Simulation summary

When Cs8Au3I4 in C2/m is calculated with r2SCAN+rVV10, the interstitial electron count per f.u. is 0.35.

We ran PBEsol on Sn₂SeS in Cm and found that its calculated energy band gap is 0.67 eV.

We ran r²SCAN on Sr₃Au₂O₄ in C2/m and found that its formation energy is -2.04 eV per atom.

We ran r²SCAN on CrPt₆Cu₅ in Immm and found that its principal component of the electric field gradient at the chromium site is 0.23 ×10²¹ V/m².

We ran r²SCAN on CaC₂O₂N₂ in R3c (calculated at 300 K) and found that its size of cubic forces relative to harmonic forces in per cent for classical thermal motion is 11, its percent of heat-carrying phonon scattering due to four-phonon processes is 22 and its tunnelling contribution as a percentage of thermal conductivity is 70.

When Hf₂MoGa₅ in I4/mmm is calculated with r²SCAN, the ⟨q_Bader⟩(Hf) is 1.31 e, the ⟨q_Bader⟩(Mo) is -0.21 e and the ⟨q_Bader⟩(Ga) is -0.48 e.

We ran HSE06 on germanium incorporated on the gallium sublattice (Ge_Ga) (5-fold site) in Ca₂Zn₄Ga₃Al in C222 (1/9 substitution) and found that its substitution energy is -0.23 eV.

When the ZnAu₂F₈(011) surface in P2₁/c (top layer F, then F, Au, F and F, from the bulk band edges) is calculated with HSE06, the VBM depth below vacuum is 10.71 eV.

We ran r²SCAN on CdGa₄P₄S in R3m and found that its centroid of the occupied P 3p PDOS (E_VBM = 0) is -2.91 eV, its occupation n_3p per S atom is 5.0 and its centroid of the occupied S 3p PDOS (E_VBM = 0) is -3.03 eV.

We ran PET-OMAD-S (machine-learned potential) on GaAl₃As₄ in Pm (remark: without LO-TO splitting) and found that its highest phonon wavenumber at q = 0 (without LO–TO splitting) is 354 cm-1.

We ran r²SCAN on the (100) surface of CaAuAl in Pnma (ending in Ca over Al) and found that its specific surface energy is 1.08 J m⁻².

We ran LC-ωPBE on ThOTe in P4/nmm (on the r2SCAN structure) (remark: it relaxed far from the starting structure) and found that its calculated energy band gap is 5.71 eV. In the lab, ThOTe (P4/nmm) shows an optical gap of 1.45 eV (at an unstated temperature, by optical absorption, on a single crystal).

We ran r2SCAN+U on LaW₉O₂₈ in P6mm and found that its 5d-projected local density of states at the Fermi level per eV per lanthanum atom is 0.030, its 4f-projected local density of states at the Fermi level per eV per lanthanum atom is 0.21, its 5d-projected local density of states at the Fermi level per eV per tungsten atom is 0.30 and its 2p-projected local density of states at the Fermi level per eV per oxygen atom is 0.059.

We ran r²SCAN on TmMg₂ Laves phase and found that its V/N is 25.1 Å3/atom.

We ran r²SCAN on Rb₂KMg₂H₇ in I4/mmm and found that its nearest-neighbour Mg–H distance is 1.98 angstrom, its nearest-neighbour K–H distance is 2.84 angstrom and its nearest-neighbour Rb–H distance is 2.89 angstrom.

When Zn17Al2 in R-3m is calculated with r²SCAN, the ⟨q_Bader⟩(Zn) is -0.08 e and the ⟨q_Bader⟩(Al) is 0.65 e.

When CuP₂S₆ in C2/c is calculated with r²SCAN, the density of states at the Fermi level is 0.46 per eV per atom.

When Co₇Pt₃ in C2/m is calculated with r²SCAN, the occupation n_3d per Co atom is 7.7, the band center ε_3d − EF of occupied Co states is -2.91 eV, the occupation n_5d per Pt atom is 9.1 and the band center ε_5d − EF of occupied Pt states is -4.06 eV.

We ran r²SCAN on HfZr₅N₅ in C2/m and found that its reflectance at 450 nm is 57 %, its reflectance at 550 nm is 63 %, its reflectance at 633 nm is 65 % and its reflectance at 650 nm is 65 %.

When Sn₅Se₇ in C2/m is calculated with r2SCAN with spin–orbit coupling (remark: The undoped crystal's own electrons and holes change the coefficient by 10 μV/K or more up to 10²⁰ per cm³ at 300 K, up to 10²¹ at 600 K and up to 10²¹ at 900 K, and the second set's often at heavier doping and lower temperature too. Those values, of which some even have their sign reversed, hang on the overlap, and on giving electrons and holes the same relaxation time. r2SCAN can close a real gap. HSE06 gives these bands no gap), the intrinsic Seebeck coefficient at 300 K with DOS scattering is 23 uV/K, the intrinsic Seebeck coefficient at 600 K with DOS scattering is 34 uV/K and the intrinsic Seebeck coefficient at 900 K with DOS scattering is 42 uV/K.

When Na₂In₂GeSe₆ in Cc is calculated with vdW-DF3-opt2, the calculated energy band gap is 1.26 eV. Experiment gives it a band gap of 2.47 eV (powder, UV-vis-NIR diffuse reflectance).

When KSeO₂H in P2₁/m (lattice parameters set to KSeO₂F values) is calculated with r²SCAN, the wavenumber of the lowest-lying optical phonon at the Brillouin zone centre (negative if imaginary) is 57.04 cm-1.

We ran r2SCAN+rVV10 on LaAc₂ThP₄ in P2/m and found that its occupation n_5d per La atom is 1.9, its occupation n_4f per La atom is 0.2, its band center ε_4f − EF of occupied La states is -2.02 eV, its occupation n_6d per Ac atom is 2.0, its occupation n_5f per Ac atom is 0.4 and its band center ε_5f − EF of occupied Ac states is -3.40 eV.

We ran r2SCAN+U on MnF₂ in P4₂/nmc and found that its in-plane (ab) electron effective mass is 0.49 mₑ and its electron effective mass along [001] is 0.50 mₑ.